When cubic hafnium oxide [Fm-3m] is calculated with r²SCAN, the volume is 10.8 Å³/atom. Experiment gives it a volume of 11.15 Å³/atom (diffraction). When 1L-PtS2/1L-ZrS2 is calculated with r2SCAN+rVV10 with HSE06 band edges, the electron barrier from the lower sheet into the upper is 0.711 eV. We ran r2SCAN with spin–orbit coupling on CoFeHf2 [P4/mmm] and found that its spin magnetisation is 0.22 T. When RhCoLa6 [R-3] is calculated with r²SCAN, the unscreened plasma energy of free electrons is 2.49 eV, the lowest plasmon is 9.85 eV, the plasmonic quality −ε1/ε2 at 633 nm is 0.31, the sunlight absorbed by an opaque piece is 39 %, the daylight through a 10 nm film is 25 % and the width of hyperbolic range is 0.00 eV.